Calculated properties

* Al1 Mo1 Ti2 [Fm-3m, no. 225]: DFT-PBEsol total magnetic moment per atom 0.00 μB/atom
* Ag1 As2 Li5 [P3m1, no. 156]: DFT-HSE06 calculated E<sub>gap</sub> 0.87 eV
* Cu2 Pd1 Se4 W1 [P-42m, no. 111]: DFT-r2SCAN volume 22.9 Å³/atom
* Be3 C2 N4 O1 [I-4m2, no. 119]: DFT-r2SCAN enthalpy of formation -1.00 eV per atom
* Zr2Br5Cl [Amm2]: r2SCAN+rVV10 total magnetic moment per atom 0.00 μB/atom
* Pt1 Y3 [Pnma, no. 62]: DFT-r2SCAN enthalpy of formation -0.76 eV per atom
* Ca1 O5 Ti2 [Pmmn, no. 59]: DFT-HSE06 calculated lowest direct bandgap 4.83 eV
* As1 Ga1 In2 P2 [I-4m2, no. 119]: DFT-PBEsol volume 24.4 Å³/atom
* Li4 S4 Ti1 [I-42m, no. 121], metal: Li: r2SCAN+rVV10 reduction potential vs. Li 1.74 V, Q<sub>red</sub> (first step, Li uptake) 131 mAh/g, upper limit of the electrochemical stability window vs. Li 2.27 V, Q<sub>ox</sub> (first step, Li extraction) 263 mAh/g
* Be2 Cu1 Pt1 [Fm-3m, no. 225]: DFT-PBE total magnetic moment per atom 0.00 μB/atom
* N1 Nb1 [P6<sub>3</sub>mc, no. 186]: SevenNet-l3i5 (machine-learned potential) E − E(P63/mmc) 337.8 meV/atom
* Eu1 Na1 O6 W2 [Fm-3m, no. 225]: DFT-r2SCAN modulus of rigidity (G) 94 GPa, tensile modulus 248 GPa
* O2 Zr1 [P4<sub>2</sub>/nmc, no. 137]: DFT-r2SCAN m<sub>h</sub>* along the heaviest direction 3.85 m₀, energy separation between the highest and second-highest valence bands at the VBM k-point 0.18 eV, minimum interband spacing to the next-higher band over near-edge electron states 0.45 eV, smallest energy separation to the next band among states near the valence band maximum 0.00 eV
* Li1 O6 Rb1 Ta2 [R32, no. 155], external pressure of 10 GPa: DFT-PBEsol volume 11.6 Å³/atom
* Ni<sub>3</sub>Pb<sub>2</sub>Se<sub>2</sub> shandite, compare: mixture: DFT-PBEsol V<sub>PBEsol</sub> 18.22 Å³/atom, PBEsol formation enthalpy ΔH<sub>f</sub> at 0 K -0.258 eV per atom, largest atomic magnetic moment calculated with the PBEsol functional 0.00 μ_B; vs measured: volume = 18.59 Å³/atom (diffraction)
* La1 Sr3 [Pm-3m, no. 221]: DFT-PBEsol (remark: doubtful: the cell and its end members may not have kept one structure) ΔH<sub>mix</sub> from the Fm-3m end members Sr and La 184.3 meV/atom
* In2 Se6 Zn3 [R3, no. 146]: DFT-HSE06 calculated E<sub>gap</sub> 1.89 eV
* In1 W3 [Fm-3m, no. 225]: DFT-r2SCAN volume 16.9 Å³/atom
* HgAuSI [Pccm]: r2SCAN+rVV10 total magnetic moment per atom 0.00 μB/atom
* Al1 B2 C1 [R-3m, no. 166]: DFT-r2SCAN enthalpy of formation 0.35 eV per atom
* N2 Sn2 Sr3 [P2<sub>1</sub>/m, no. 11]: DFT-r2SCAN total magnetic moment per atom 0.00 μB/atom
* Ni1 Ru1 Si2 [P4/mmm, no. 123]: PET-OMat-S (machine-learned potential) C<sub>44</sub> 71.73 GPa, ν<sub>VRH</sub> 0.357, longitudinal sound speed in the polycrystalline material 6.300 km s⁻¹, v<sub>t</sub> (polycrystal) 2.971 km s⁻¹, Θ<sub>D</sub> (elastic) 434.6 K
* Bi1 Li1 Zr1 [P4/nmm, no. 129]: r2SCAN+rVV10 calculated density 6.99 g/cc, crystal binding energy relative to isolated atoms 3.77 eV per atom
* ZnFe5O8 [F-43m]: r2SCAN+U total magnetic moment per atom 1.14 μB/atom; vs measured: Zn0.5Fe2.5O4 (alloy, spinel, Fd-3m): saturation moment per atom = 0.829 μB